DFT results

Within r²SCAN and r²SCAN+rVV10, SrSn<sub>3</sub>Se<sub>4</sub> (space group Pm) (remark: signs depend on the cell's orientation) is found to have an electrons' part of the Pockels coefficient (r33) of 0.26 pm/V, an electrons' part of the Pockels coefficient (r11) of -1.99 pm/V, an electrons' part of the Pockels coefficient (r62) of -1.26 pm/V, an electrons' part of the Pockels coefficient (r53) of -1.27 pm/V, an electrons' part of the Pockels coefficient (r31) of -1.49 pm/V and an electrons' part of the Pockels coefficient (r21) of -1.13 pm/V.

CaMg<sub>6</sub>Zn<sub>6</sub> (space group Immm) was studied in DFT-r2SCAN, where its formation energy equals -0.15 eV per atom.

ZnSc2O4 (space group Fd-3m) was studied in DFT-r2SCAN, where its mean linear thermal expansion at 300 K equals 7.1 ppm/K, its mean linear thermal expansion from 300 to 1000 K equals 8.6 ppm/K, its fully quasi harmonic thermal expansion at 300 K equals 7.3 ppm/K, its mean Gruneisen parameter at 300 K equals 1.27, its thermal pressure at 300 K equals 3.4 MPa/K and its zero point swelling equals 0.75 % of volume.

Zr5Sn3P (space group P63/mcm) was studied in DFT-r2SCAN, where its mean interband ε2 from 800 to 2500 nm equals 27.

Within DFT-PBEsol, WSi<sub>5</sub>C<sub>6</sub> (space group P3m1) is found to have a formation energy of -0.07 eV per atom.

Within DFT-r2SCAN, PrPtAl (space group Pnma) is found to have a unscreened plasma energy of free electrons of 3.16 eV, a least unscreened plasma energy over polarisations of 2.56 eV, a lowest plasmon of 14.12 eV, a plasmonic quality −ε1/ε2 at 633 nm of 0.16, a sunlight absorbed by an opaque piece of 40 % and a daylight through a 10 nm film of 28 %.

FrK<sub>2</sub>H<sub>3</sub>(11-20) (space group P-3m1) (8.3 Å slab) was studied in HSE03, where its calculated smallest direct gap equals 2.970 eV.

Within DFT-HSE06, Ca2ZrO4 (space group Pbam) is found to have a calculated least direct gap of 5.47 eV.

Within DFT-r2SCAN, Ni2B (space group P-1) is found to have a plasma frequency of 4.48 eV, a rms Fermi velocity of 3.99 ×10⁵ m/s, a resistivity times mean free path of 10.3 ×10⁻¹⁶ Ω m², a lowest plasma frequency of 3.56 eV, a highest plasma frequency of 5.08 eV and a resistivity times mean free path along best axis of 8.21 ×10⁻¹⁶ Ω m².

MgCuAl<sub>4</sub> (space group C2/m) was studied in EAM (force field), where its lowest optical phonon at the zone centre (negative if imaginary) equals 95.58 cm⁻¹.

Electrons in MgCd7O8 (space group P3m1) was studied in r²SCAN+SOC (remark: The undoped crystal's own electrons and holes change the coefficient by 10 μV/K or more up to 10¹⁸ per cm³ at 600 K and up to 10¹⁹ at 900 K, and the second set's often at heavier doping and lower temperature too. Those values hang on the gap, and on giving electrons and holes the same relaxation time. r2SCAN usually makes a gap too narrow. HSE06 gives these bands a gap of 1.45 eV), where its highest power factor over relaxation time (300 K) equals 1.4 ×10¹⁰ W/(m K² s), its highest power factor over relaxation time (600 K) equals 3.9 ×10¹⁰ W/(m K² s) and its highest power factor over relaxation time (900 K) equals 7.1 ×10¹⁰ W/(m K² s).

Within DFT-r2SCAN, ScAuSb<sub>2</sub> (space group Cm) is found to have an elastic constant (C11) of 135 GPa, an elastic constant (C12) of 44.2 GPa, an elastic constant (C13) of 65.2 GPa, an elastic constant (C22) of 115 GPa, an elastic constant (C23) of 74.3 GPa and an elastic constant (C33) of 128 GPa.

NiPd<sub>2</sub>F<sub>6</sub> (space group Pbca) was studied in r²SCAN+U, where its magnetic moment equals 0.00 μB per atom.

Within DFT-r2SCAN, MgTe (space group F-43m) (+4.5% shear strain between [001] and [110]) is found to have a calculated band gap of 2.94 eV. Experiment gives unstrained MgTe (F-43m) a band gap of 3.6 eV.

BaPdGe<sub>3</sub> (space group Cmcm) was studied in DFT-r2SCAN, where its width of hyperbolic range equals 0.00 eV and its mean interband ε2 from 800 to 2500 nm equals 34.

Within DFT-r2SCAN, PrBi<sub>2</sub>O<sub>4</sub>Cl (space group P4/mmm) is found to have a hole mass (in the ab plane) of 0.98 m_e and a hole mass (along c) of 2.1 m_e.